First-principles data

We ran RPBE on spinel Cr2CoO4 [No. 227] and found that its calculated least direct gap is 0.89 eV. As measured, it has a band gap of 2.5 eV (single crystal, 10 K, optical conductivity onset from reflectivity).

We ran HSE06 hybrid DFT on C17H10N2O4 [P-1] and found that its calculated least direct gap is 3.87 eV and its calculated band gap with spin-orbit coupling is 3.87 eV.

When CdGaAlSe4 [I-4] is calculated with HSE06 hybrid DFT, the calculated least direct gap is 2.67 eV, the calculated band gap with spin-orbit coupling is 2.52 eV and the calculated least direct gap with spin-orbit coupling is 2.52 eV.

We ran HSE06 hybrid DFT on RhFe2Sr3O9 [No. 164] and found that its calculated least direct gap is 0.76 eV.

When Sr2BaO3 [No. 71] is calculated with HSE06 hybrid DFT, the calculated least direct gap is 3.95 eV.

When PbAl2O4 [Ama2] is calculated with HSE06 hybrid DFT, the calculated least direct gap is 5.27 eV and the calculated band gap with spin-orbit coupling is 5.02 eV.

When SnBeTl2Se4 [No. 82] is calculated with r2SCAN+rVV10, the calculated least direct gap is 1.99 eV and the calculated band gap with spin-orbit coupling is 1.44 eV.

We ran HSE06 hybrid DFT on Bi2Gd3O8 [No. 8] and found that its calculated least direct gap is 0.82 eV.